DFT results

r2SCAN shifted to the HSE06 gap+SOC predicts that Bi₂S₆SnSr (space group R3) has a calculated onset above band gap of 0.13 eV, an onset of direct absorption at 10 per μm of 1.99 eV, a direct absorption at 589 nm of 14 per μm and an efficiency of an ideal solar cell 0.5 μm thick by direct absorption of 27.1 %. r2SCAN+DMFT at 600 K with a fixed double counting gives MoNb₇S₄Te₁₂Ti₂ (space group P6̄m2) (double counting: fixed, bands: r2scan, kelvin: 600) a magnetic ions' share of the states at the poorer edge of the gap by DMFT, taken as 0 if there is no gap or a wide band sets it of 0.00 %. r2SCAN gives Ba2Ru2Ge2N (space group C2/m) an electrons per atom (filled shells, Ba 5p) of 6.0, a band centre from the Fermi level (filled shells, Ba 5p) of -13.70 eV, an electrons per atom (filled shells, Ru 4d) of 7.2, a band centre from the Fermi level (filled shells, Ru 4d) of -2.79 eV, an electrons per atom (filled shells, Ge 4s) of 1.6 and a band centre from the Fermi level (filled shells, Ge 4s) of -8.68 eV. r2SCAN+rVV10 predicts that Cs₃I₅Zn (space group Pnma) has a formation energy of -1.5 eV/atom. r2SCAN+rVV10 with HSE06 band edges gives F at the S position in ordered WSe₀.₅S₁.₅ (space group Pm) (site 1b at -0.0 0.5 0.75) an emission width at 300 K (hole capture at charge 0) of 0.36 eV. r2SCAN gives amorphous Fe₆₁B₃₄W₅ (remark: a learned potential made the glass) a harmonic heat capacity (100 K) of 0.199 J/(g K), a harmonic heat capacity (150 K) of 0.295 J/(g K), a harmonic heat capacity (200 K) of 0.359 J/(g K), a harmonic heat capacity (250 K) of 0.403 J/(g K), a harmonic heat capacity (300 K) of 0.433 J/(g K) and a harmonic heat capacity (400 K) of 0.470 J/(g K). r2SCAN+rVV10 with HSE06 band edges gives the Nb₃B₄(001)/In₆WO₁₂(123̄1̄) interface (remark: this method failed a lab check: a barrier's change between two metals on one substrate) an electron barrier of 0.117 eV and a hole barrier of 3.60 eV. HSE06 gives C₁₆H₁₂O₃ (space group P2₁) a calculated band gap of 2.5 eV. rVV10 predicts that MoSe₃Te₃Zr₂ (space group Cm) (remark: not the ground state) has a calculated band gap of 0.0 eV. PBEsol+DMFT gives AlNi₁₂P₃ (space group P4/mmm) a largest lasting moment of a d shell in the paramagnet of 0.084 μB, a largest instantaneous moment of a d shell of 1.015 μB and a mass enhancement of the quasiparticles of 1.434. r2SCAN gives Fr3EuF6 (space group R-3m) a sizes of spin moments (with spin-orbit coupling, Eu) of 5.85 μB and a net spin moment (with spin-orbit coupling) of 5.97 μB per formula unit. r2SCAN gives Ni₅Sc (space group F4̄3m) a largest atomic moment of 0.86 μB, a magnetisation of 0.36 T, a size of the spin polarisation at Fermi level of 79 % and a lead of parallel spins over the best other order of 16 meV per magnetic atom. r2SCAN gives Hf₂MgN₃ (space group Pnma) a states at the Fermi level per eV per atom of its element (Hf 5d) of 0.34 and a states at the Fermi level per eV per atom of its element (N 2p) of 0.059. r2SCAN+rVV10 with HSE06 band edges predicts that P-4m2 AlGaAs2(001) [zincblende (100)] on I-42d SiO2(001) has a valence offset (film less substrate) of 4.85 eV and a conduction offset (film less substrate) of -1.23 eV. r2SCAN+rVV10 gives AgCl₆Hf (space group C2/m) a mean electron effective mass of 11.00 m_e. r2SCAN gives the La₂O₇Zr₂(211) surface (space group Fd3̄m) (top layer half a plane of LaZr, then 2 O, from the bulk band edges) a surface electron affinity of 1.1 eV. r2SCAN predicts that BaMg₄Si₃ (space group P4/mmm) has a reflectance (450 nm) of 52 %, a reflectance (550 nm) of 50 %, a reflectance (633 nm) of 48 % and a reflectance (650 nm) of 48 %. When MoS2 (P63/mmc) is measured, the highest zone-centre phonon is 470 cm⁻¹ (300 K, infrared reflectivity). r2SCAN+rVV10 gives MoS₂ (space group P6̄m2) (remark: without LO-TO splitting) a highest zone-center phonon frequency of 473 cm-1. TPSS predicts that In₅Ni (space group P4/mmm) (on the lattice of Mg5Ni) has a density of states within about 0.2 eV of the Fermi level of 0.401 states/eV per atom. r2SCAN with HSE06 band edges gives Ga at the Si position in α-quartz O₂Si (in the growth that favours it most) (remark: further charges may be stable) a formation energy with Fermi level at valence band top (charge 0) of 2.11 eV and a formation energy with Fermi level at valence band top (charge -1) of 4.70 eV. r2SCAN predicts that ordered Mg₀.₂Zn₀.₈O (space group P3m1) (at 600 K) has a lattice thermal conductivity of 13 W/(m K), an isotopically pure lattice thermal conductivity of 14 W/(m K), a lattice thermal conductivity in 100 nm grains of 9.2 W/(m K), a lattice thermal diffusivity of 4.0 mm²/s, an isochoric heat capacity of 3.28 MJ/(m³ K) and a heat capacity weighted anharmonic linewidth percent of frequency of 2.1. r2SCAN gives rhombohedral AlLaO₃ (at 600 K) a cubic forces at classical thermal displacements percent of harmonic of 16, a four phonon percent of heat carrying phonons scattering of 16 and a tunnelling percent of conductivity of 18. rev-vdW-DF2 predicts that BSF (space group P3m1) has a lowest optical phonon at the zone centre (negative if imaginary) of 241.5 cm⁻¹, a mean lattice thermal conductivity at 300 K of 22.90 W/(m K), a lattice thermal conductivity across the c axis at 300 K of 33.06 W/(m K), a lattice thermal conductivity along the c axis at 300 K of 2.573 W/(m K) and a mean lattice thermal conductivity at 300 K with a single isotope of each element of 23.34 W/(m K). r2SCAN gives As₂PRu₃Sc₃ (space group P6̄2m) a states at the Fermi level per eV per atom of its element (Sc 3d) of 0.34, a states at the Fermi level per eV per atom of its element (Ru 4d) of 0.39, a states at the Fermi level per eV per atom of its element (As 4s) of 0.007, a states at the Fermi level per eV per atom of its element (As 4p) of 0.041 and a states at the Fermi level per eV per atom of its element (P 3p) of 0.16. r2SCAN+rVV10 predicts that AsCd₂FSe₄ (space group P2₁) has a net magnetic moment of 0.0 μB/atom. r2SCAN gives AlBa₂GePt₆ (space group C2/m) a wavelength (dip in reflectance) of 700 nm and a reflectance (dip in reflectance) of 49 %. r2SCAN predicts that Rb2CdF2Cl2 (space group I4/mmm) (at 3 GPa) has a lowest optical phonon at the zone centre (negative if imaginary) of 59.42 cm⁻¹, a mean electronic relative permittivity of 2.606, a long-wavelength refractive index (mean over directions) of 1.614 and a birefringence (extraordinary less ordinary index) of 0.056. r2SCAN predicts that B₄Fe₄Sc (space group P4₂/n) has a resistivity times mean free path along worst axis of 46.2 ×10⁻¹⁶ Ω m². r2SCAN+U predicts that a neutral vacant Sb site in Ca₂CrO₆Sb (space group P2₁/c) (Sb-rich) has a change of net moment of -5 μB. r2SCAN+rVV10 predicts that amorphous Zn74Ge26 oxide (remark: a learned potential made the glass) has a Cahill-Pohl minimum thermal conductivity at 300 K of 0.92 W/(m K), a Cahill-Pohl minimum thermal conductivity at high temperature of 1.0 W/(m K), a longitudinal speed of sound of 4.96 km/s and a transverse speed of sound of 2.48 km/s. r2SCAN predicts that Fe₂RaS₃ (space group Amm2) has a nearest neighbours (Fe–S) of 2.27 Å and a nearest neighbours (Ra–S) of 3.38 Å. r2SCAN predicts that CaMg5Bi3 (space group P-3m1) has a formation energy of -0.4 eV/atom.